{"compound": "BePbS2", "space_group": "R-3m", "system": "at a pressure of 1.5 GPa", "method": "DFT-r2SCAN", "average volume per atom [Å^3/atom]": 18.4}
{"compound": "HfZr2SiC4", "space_group": "P3m1", "system": "+0.75% biaxial strain in the (11-20) plane", "method": "SevenNet-l3i5+D3(BJ) (machine-learned potential)", "average volume per atom [Å^3/atom]": 14.9}
{"compound": "Ti3La4O12", "space_group": "R-3", "system": "under biaxial strain of +2.4% in the (11-20) plane", "measured": "unstrained Ti3La4O12 (R-3): volume = 12.33 Å³/atom (diffraction)", "method": "r²SCAN+rVV10+SOC", "average volume per atom [Å^3/atom]": 12.6}
{"compound": "chromium(III) fluoride", "space_group": "P4/mbm", "method": "r²SCAN+U", "average volume per atom [Å^3/atom]": 13.1}